Benchmark for C6H4Cl2N2NiS (Pmma)

Volume. Calculations give 12.1 Å³/atom with r2SCAN+rVV10. Measurements give 12.47 Å³/atom (293 K, diffraction).